What is the electron affinity of bromine (Br)? It is 3.36 eV. The electron affinity of krypton (Kr) is not positive, as its atom forms no stable anion.